According to HSE, Ba3Mn2WO9 (space group P-3m1) has a calculated energy gap for one spin direction of 3.98 eV.
According to r²SCAN, Y2Pd5Au (space group Pbam) has an avg. Bader charge (Y) of 1.74 e, an avg. Bader charge (Pd) of -0.56 e and an avg. Bader charge (Au) of -0.69 e.
At the r2SCAN+U level, thallium manganese fluoride (space group Pm-3m) shows an average Bader volume of Tl of 25.8 Å3, an average Bader volume of Mn of 9.6 Å3 and an average Bader volume of F of 13.6 Å3.
According to r2SCAN+rVV10, La4GeSe3 (space group Pm-3m) has a ⟨ε2^inter⟩ (λ = 800–2500 nm) of 10.0, an average 700–1350 nm optical absorption per particle volume for a small spherical nanoparticle in water of 15.2 μm² per μm³ and an average 400–700 nm optical absorption per particle volume for a small spherical nanoparticle in water of 20.1 μm² per μm³.
According to r²SCAN, Ca4Pt2In5 (space group P2/m) has a reflectance at 450 nm of 58 %, a reflectance at 550 nm of 59 %, a reflectance at 633 nm of 62 % and a reflectance at 650 nm of 63 %.
According to r²SCAN, Ca2HoTaO6 (space group P2_1/c) (remark: 4f moments left out) has a magnetic moment of 0.0 μB per atom.
According to r2SCAN+U, CaIrO3-type ferric oxide has a hole eff. mass (c direction) of 0.73 m₀, a b-axis hole mass mh,b of 1.1 m₀ and a hole effective mass along a of 1.4 m₀.
According to r²SCAN, La2Bi4O9 (space group C2) (remark: signs depend on the cell's orientation) has a SHG coefficient d22 of -12.6 pm/V, a SHG coefficient d23 of -2.90 pm/V, a SHG coefficient d16 of -2.19 pm/V and a SHG coefficient d14 of 1.27 pm/V.
At the HSE level, InTaO3 (space group C2/m) shows a calculated minimum direct band gap of 2.49 eV.
At the r²SCAN level, Ti4TaRu (space group C2/m) shows a formation energy of -0.3 eV atom⁻¹.
At the r2SCAN+rVV10 level, Na3BaYb2BiSb2 (space group Amm2) shows an avg. Bader charge (Na) of 0.77 e, an avg. Bader charge (Ba) of 1.19 e, an avg. Bader charge (Yb) of 1.31 e, an avg. Bader charge (Bi) of -2.06 e and an avg. Bader charge (Sb) of -2.03 e.
At the r²SCAN level, Sr3NbN3 (space group P6_3/m) shows a calculated change in the smallest direct energy gap per unit volumetric strain of -2.14 eV and a bulk modulus of 61.2 GPa.
According to optPBE-vdW, LiLaO2 (space group R-3m) has a lowest zone-centre optic mode frequency (negative when imaginary) of 162.5 1/cm.
At the r²SCAN level, La8ZnAl2 (space group Immm) shows a density of states at the Fermi level of 1.08 per eV per atom.
According to r²SCAN, L12-ordered Fe3Pt (ε_biax = -3% in the (111) plane) has a lowest zone-centre optic mode frequency (negative when imaginary) of 131.7 1/cm.
At the r²SCAN level, Pt7Zn (space group Fm-3m) shows a volume-normalized absorption cross section of a small nanosphere in water (400–700 nm) of 16 μm²/μm³ and a volume-normalized absorption cross section of a small nanosphere in water (700–1350 nm) of 2.0 μm²/μm³.
At the r²SCAN level, ScTaFe4 (space group F-43m) shows an on-site magnetic moment m_Sc of -0.46 μ_B, an on-site magnetic moment m_Ta of -0.86 μ_B and an on-site magnetic moment m_Fe of 2.45 μ_B. Experiment gives ScTaFe4 (alloy, P63/mmc) an ordered moment of 0.38 μB (for Fe, 1.5 K, neutron powder diffraction).
At the r2SCAN+rVV10 level, ordered Ba3As0.5P1.5 (space group R3) (evaluated at temperature T = 600 K) shows a median mean free path of heat-carrying phonons of 11 nm, a median velocity of the phonons responsible for heat conduction of 1.4 km s⁻¹ and a median heat-carrier lifetime of 7.5 ps.
According to r²SCAN, CaAlSn (space group Pnma) has a worst-axis resistivity scaling figure of merit ρ0 × λ of 33.1 ×10⁻¹⁶ Ω m².
According to r2SCAN+rVV10, a-Al2O3-TiO2-MgO (molar ratio 56.2:29.7:14.1) (remark: a learned potential made the glass) has an average Born effective charge of Al of 2.88 e, an average Born effective charge of Mg of 2.11 e, an average Born effective charge of O of -1.97 e and an average Born effective charge of Ti of 4.21 e.
At the r2SCAN+rVV10 level, C24H18CuN8O2 (space group P-1) shows a ∂Eg/∂p of -8.5 meV/GPa, a calculated derivative of the band gap with respect to ln V of 0.13 eV, a calculated change in the smallest direct energy gap per unit volumetric strain of 0.23 eV and a bulk modulus of 15.5 GPa.
According to PET-OMAD-S (machine-learned potential), Sc3Y2N5 (space group I4/mmm) has a lowest zone-centre optic mode frequency (negative when imaginary) of 119.2 1/cm.
According to r²SCAN, KFeNpN3 (space group P-1) has a Fe–N nearest-neighbor distance of 1.89 Å, a Np–N nearest-neighbor distance of 2.01 Å and a K–N nearest-neighbor distance of 2.93 Å.
At the r²SCAN level, the (10-13) surface of NaSnP (space group P63mc) (remark: may be polar) shows an E_surf of 0.6 J/m².
At the r2SCAN + spin-orbit coupling level, electrons in Sr2Bi2O2Se3 (space group C2/m) (remark: The undoped crystal's own electrons and holes change the coefficient by 10 μV/K or more up to 10¹⁸ per cm³ at 900 K, and the second set's often at heavier doping and lower temperature too. Those values hang on the gap, and on giving electrons and holes the same relaxation time. r2SCAN usually makes a gap too narrow. HSE06 gives these bands a gap of 1.24 eV) shows a thermoelectric power (TEP) at 900 K with doping of 1e+18 per cubic centimetre of -577 μV K⁻¹, a thermoelectric power (TEP) at 900 K with doping of 1e+19 per cubic centimetre of -475 μV K⁻¹, a thermoelectric power (TEP) at 900 K with doping of 1e+20 per cubic centimetre of -280 μV K⁻¹ and a thermoelectric power (TEP) at 900 K with doping of 1e+21 per cubic centimetre of -103 μV K⁻¹.
At the r²SCAN level, Pd8GaTe2 (space group C2/m) shows an unscreened intraband plasma energy of 3.67 eV, a lowest of the three principal unscreened plasma energies of 3.19 eV, a −Re(ε)/Im(ε) at a wavelength of 633 nm of 0.15, a fraction of incident sunlight absorbed by an opaque specimen of 41 %, a light transmittance τv of a 10 nm layer of 28 % and a width of the hyperbolic region of 0.00 eV.
At the r2SCAN+U level, AcFe3(BO3)4 (space group R32) shows an energy above the convex hull of 29 meV per atom, a crystal density of 4.97 g/cc and a ΔEf with SOC of -2.493 eV atom⁻¹.
At the r²SCAN level, HfTcRuSb (space group F-43m) shows a D(EF) with spin-orbit interaction of 0.007 per eV per atom.
According to r²SCAN, CaAu9Bi2 (space group R-3m) has a density of states at the Fermi level of 0.37 per eV per atom.
According to r²SCAN, open-framework silicon (Si24) (space group Cmcm) (evaluated at temperature T = 600 K) has an a-axis κph within one 100 nm crystallite of 20 W/(m K), a lattice thermal conductivity along the b axis within a single 100 nm grain of 13 W/(m K) and a κL along c in a single 100 nm grain of 6.1 W/(m K).
According to r²SCAN, TaVGe4 (space group C2/m) has a 4p-projected electron count per Ge site in the occupied bands of 2.7 and a centroid of the occupied Ge 4p PDOS (EF = 0) of -3.75 eV.
At the r²SCAN level, triclinic silver dimolybdate shows a formation energy of -1.6 eV atom⁻¹.